## LaCuOS (lanthanum copper oxysulfide) in P4/nmm, #129
HSE06 hybrid DFT results
theoretical VBM–CBM gap: 2.99 eV
measured: band gap 3.1 eV

## amorphous germanium-tellurium-selenium (15 at.% Ge, 40 at.% Te and 45 at.% Se)
r2SCAN+rVV10 results
remark: a learned potential made the glass
mass density: 4.90 g/cm3

## Mo<sub>2</sub>ReSnS<sub>8</sub> in Pm, #6
HSEsol results
remark: doubtful: it includes the strain energy of another functional's geometry
E − E(Pmm2 order, 57% unlike pairs): -8.986 meV/atom

## amorphous Al-Si-Hf-Ti-O (cation ratio Al:Si:Hf:Ti = 36:30:27:7)
r2SCAN meta-GGA results
remark: a learned potential made the glass
ε(0): 8.710